* PdPt<sub>2</sub>Te<sub>6</sub> in P-31m, trigonal: r²SCAN+rVV10 energy above hull 0.0 meV/atom, cohesive energy 3.93 eV/atom, states at Fermi level 0.39 per eV per atom, unenhanced Sommerfeld coefficient 8.28 mJ/(mol K²), density 9.38 g/cm³, formation energy with spin-orbit coupling -0.382 eV/atom
* DyNiSb<sub>2</sub> in P4/nmm, tetragonal: r2SCAN (remark: 4f levels left out) energy above hull 62 meV/atom, states at Fermi level 0.55 per eV per atom, unenhanced Sommerfeld coefficient 5.16 mJ/(mol K²), density 8.75 g/cm³, formation energy with spin-orbit coupling -0.755 eV/atom
* Ca<sub>6</sub>ZnAl in I4/mmm, tetragonal: r2SCAN energy above hull 31 meV/atom, cohesive energy 2.31 eV/atom, states at Fermi level 0.70 per eV per atom, unenhanced Sommerfeld coefficient 13.12 mJ/(mol K²), density 2.04 g/cm³
* YNi2Al2 in I4/mmm: r2SCAN energy above hull 52 meV/atom, cohesive energy 4.71 eV/atom, states at Fermi level 0.71 per eV per atom, unenhanced Sommerfeld coefficient 8.35 mJ/(mol K²), density 5.32 g/cm³
* Sr2LaPd in Cmcm: r2SCAN energy above hull 87 meV/atom, cohesive energy 3.24 eV/atom, states at Fermi level 0.79 per eV per atom, unenhanced Sommerfeld coefficient 7.48 mJ/(mol K²), density 4.61 g/cm³
* MnCoAs in P-62m, hexagonal: r2SCAN energy above hull 50 meV/atom, cohesive energy 3.89 eV/atom, states at Fermi level 0.47 per eV per atom, unenhanced Sommerfeld coefficient 3.36 mJ/(mol K²), density 7.95 g/cm³
* Ca<sub>2</sub>AuGa<sub>3</sub>Al<sub>4</sub> in P-4m2, tetragonal: r2SCAN energy above hull 56 meV/atom, cohesive energy 3.50 eV/atom, states at Fermi level 0.21 per eV per atom, unenhanced Sommerfeld coefficient 5.0 mJ/(mol K²), density 4.97 g/cm³, formation energy with spin-orbit coupling -0.462 eV/atom
* Ca<sub>2</sub>La<sub>2</sub>Mg<sub>3</sub> in Cmmm, orthorhombic: r2SCAN energy above hull 53 meV/atom, cohesive energy 2.50 eV/atom, states at Fermi level 0.66 per eV per atom, unenhanced Sommerfeld coefficient 10.92 mJ/(mol K²), density 2.99 g/cm³
* La<sub>5</sub>Ga<sub>2</sub> in C2/c, monoclinic: r2SCAN energy above hull 44 meV/atom, cohesive energy 4.01 eV/atom, states at Fermi level 0.87 per eV per atom, unenhanced Sommerfeld coefficient 14.42 mJ/(mol K²), density 5.96 g/cm³
* La<sub>2</sub>Ag in P4/mmm, tetragonal: r2SCAN energy above hull 16 meV/atom, cohesive energy 3.74 eV/atom, states at Fermi level 1.16 per eV per atom, unenhanced Sommerfeld coefficient 8.22 mJ/(mol K²), density 6.91 g/cm³
* FeAl in P2<sub>1</sub>/m, monoclinic: r2SCAN energy above hull 24 meV/atom, cohesive energy 4.35 eV/atom, states at Fermi level 0.53 per eV per atom, unenhanced Sommerfeld coefficient 2.50 mJ/(mol K²), density 5.41 g/cm³ [measured: FeAl (Pm-3m): density 5.56 g/cm³]
* CaNiCu<sub>11</sub> in C2/m, monoclinic: r2SCAN energy above hull 26 meV/atom, cohesive energy 3.84 eV/atom, states at Fermi level 0.36 per eV per atom, unenhanced Sommerfeld coefficient 11.2 mJ/(mol K²), density 7.93 g/cm³
* MgIrB in P-6m2, hexagonal: r2SCAN energy above hull 58 meV/atom, cohesive energy 5.45 eV/atom, states at Fermi level 0.25 per eV per atom, unenhanced Sommerfeld coefficient 1.77 mJ/(mol K²), density 8.86 g/cm³, formation energy with spin-orbit coupling -0.422 eV/atom
* Hf3ZrIr12 in P4/mmm: r2SCAN energy above hull 0.0 meV/atom, cohesive energy 7.73 eV/atom, states at Fermi level 0.67 per eV per atom, unenhanced Sommerfeld coefficient 25.3 mJ/(mol K²), density 19.83 g/cm³, formation energy with spin-orbit coupling -0.829 eV/atom
* Sr<sub>8</sub>IrPd<sub>2</sub> in C2/m, monoclinic: r²SCAN+rVV10 energy above hull 95 meV/atom, cohesive energy 3.13 eV/atom, states at Fermi level 0.55 per eV per atom, unenhanced Sommerfeld coefficient 14.2 mJ/(mol K²), density 4.03 g/cm³, formation energy with spin-orbit coupling -0.200 eV/atom
* La2Ni2Ag in Cmmm: r2SCAN energy above hull 0.0 meV/atom, cohesive energy 4.30 eV/atom, states at Fermi level 0.80 per eV per atom, unenhanced Sommerfeld coefficient 9.40 mJ/(mol K²), density 7.61 g/cm³
* Ba<sub>4</sub>IrAg<sub>2</sub> in C2/m, monoclinic: r2SCAN energy above hull 43 meV/atom, cohesive energy 3.22 eV/atom, states at Fermi level 0.49 per eV per atom, unenhanced Sommerfeld coefficient 8.19 mJ/(mol K²), density 5.84 g/cm³, formation energy with spin-orbit coupling -0.201 eV/atom
* Ti3Al2Sn in Cmmm: r2SCAN energy above hull 38 meV/atom, cohesive energy 4.49 eV/atom, states at Fermi level 0.54 per eV per atom, unenhanced Sommerfeld coefficient 7.62 mJ/(mol K²), density 5.14 g/cm³, formation energy with spin-orbit coupling -0.405 eV/atom
* MgHf<sub>2</sub>Pt<sub>9</sub> in P4/mmm, tetragonal: r2SCAN energy above hull 0.0 meV/atom, cohesive energy 6.47 eV/atom, states at Fermi level 0.54 per eV per atom, unenhanced Sommerfeld coefficient 15.1 mJ/(mol K²), density 18.76 g/cm³, formation energy with spin-orbit coupling -0.975 eV/atom
* Mn<sub>3</sub>Ni<sub>4</sub>Sn in R-3m, rhombohedral: r2SCAN energy above hull 28 meV/atom, cohesive energy 4.19 eV/atom, states at Fermi level 0.43 per eV per atom, unenhanced Sommerfeld coefficient 8.00 mJ/(mol K²), density 8.22 g/cm³, formation energy with spin-orbit coupling -0.243 eV/atom
* Cu<sub>3</sub>Mn<sub>3</sub>Te<sub>2</sub>O<sub>16</sub> in Cm, monoclinic: r²SCAN+U energy above hull 116 meV/atom, states at Fermi level 0.13 per eV per atom, unenhanced Sommerfeld coefficient 7.4 mJ/(mol K²), density 5.39 g/cm³, formation energy with spin-orbit coupling -1.154 eV/atom
* Rh<sub>2</sub>In<sub>5</sub> in C2/m, monoclinic: r2SCAN energy above hull 57 meV/atom, cohesive energy 3.62 eV/atom, states at Fermi level 0.28 per eV per atom, unenhanced Sommerfeld coefficient 4.62 mJ/(mol K²), density 9.10 g/cm³
* Mg<sub>3</sub>Pd<sub>4</sub>Ga<sub>7</sub> in C2/m, monoclinic: r2SCAN energy above hull 55 meV/atom, cohesive energy 3.41 eV/atom, states at Fermi level 0.29 per eV per atom, unenhanced Sommerfeld coefficient 9.7 mJ/(mol K²), density 6.84 g/cm³
* Ca<sub>4</sub>Rh<sub>2</sub>CuZn in P-6m2, hexagonal: r²SCAN+rVV10 energy above hull 74 meV/atom, cohesive energy 3.56 eV/atom, states at Fermi level 0.66 per eV per atom, unenhanced Sommerfeld coefficient 12.48 mJ/(mol K²), density 3.76 g/cm³
* B1 YSe: r2SCAN energy above hull 0.0 meV/atom, cohesive energy 5.33 eV/atom, states at Fermi level 0.50 per eV per atom, unenhanced Sommerfeld coefficient 2.34 mJ/(mol K²), density 5.84 g/cm³
* CeMo<sub>2</sub>Si<sub>2</sub>C in P4/mmm, tetragonal: r2SCAN energy above hull 0.0 meV/atom, cohesive energy 5.90 eV/atom, states at Fermi level 0.48 per eV per atom, unenhanced Sommerfeld coefficient 6.72 mJ/(mol K²), density 6.97 g/cm³ [measured: Sommerfeld coefficient 23.4 mJ/(mol K²) (below 12 K, by heat capacity, on a polycrystal)]
* PdAu<sub>4</sub>Sn in C2/m, monoclinic: r2SCAN energy above hull 70 meV/atom, cohesive energy 3.61 eV/atom, states at Fermi level 0.32 per eV per atom, unenhanced Sommerfeld coefficient 4.56 mJ/(mol K²), density 15.71 g/cm³, formation energy with spin-orbit coupling -0.095 eV/atom
* Ag<sub>4</sub>GaAl<sub>2</sub> in P3m1, trigonal: r2SCAN energy above hull 41 meV/atom, cohesive energy 3.08 eV/atom, states at Fermi level 0.27 per eV per atom, unenhanced Sommerfeld coefficient 4.48 mJ/(mol K²), density 7.90 g/cm³
* La2TaIr3Si4 in P-4m2: r2SCAN energy above hull 106 meV/atom, cohesive energy 6.51 eV/atom, states at Fermi level 0.64 per eV per atom, unenhanced Sommerfeld coefficient 15.1 mJ/(mol K²), density 10.42 g/cm³, formation energy with spin-orbit coupling -0.930 eV/atom
* Co<sub>3</sub>Ge<sub>4</sub> in C2/m, monoclinic: r2SCAN energy above hull 76 meV/atom, cohesive energy 4.26 eV/atom, states at Fermi level 0.53 per eV per atom, unenhanced Sommerfeld coefficient 8.68 mJ/(mol K²), density 7.90 g/cm³
* CsReH<sub>2</sub>Br<sub>8</sub> in C2/m, monoclinic: r²SCAN+rVV10 energy above hull 36 meV/atom, cohesive energy 2.73 eV/atom, states at Fermi level 0.27 per eV per atom, unenhanced Sommerfeld coefficient 7.7 mJ/(mol K²), density 4.48 g/cm³, formation energy with spin-orbit coupling -0.617 eV/atom
* Mg<sub>2</sub>RhAl in P4mm, tetragonal: r2SCAN energy above hull 103 meV/atom, cohesive energy 3.59 eV/atom, states at Fermi level 0.35 per eV per atom, unenhanced Sommerfeld coefficient 3.32 mJ/(mol K²), density 4.32 g/cm³